Q: What does DFT-HSE06 give for AgCuF$_{3}$ (space group #2)?
A: The sizes of the largest moments within atomic spheres (Cu) is 0.82 μB.

Q: What does DFT-HSE06 give for BaMn(CO$_{3}$)F$_{2}$ (space group #176)?
A: The sizes of the largest moments within atomic spheres (Mn) is 4.16 μB.

Task: estimate the DFT-HSE06 result for Mn4Ta2O9 (space group P-3c1).
Answer: sizes of the largest moments within atomic spheres (Mn) 4.23 μB
Experiment gives it an ordered moment of 4.8 μB (trigonal corundum-derived, for Mn, 1 K, powder neutron diffraction).

Q: What does DFT-HSE06 give for K3Na2AgF9 (space group C2/m)?
A: The sizes of the largest moments within atomic spheres (Ag) is 0.42 μB and the sizes of the largest moments within atomic spheres (F) is 0.16 μB.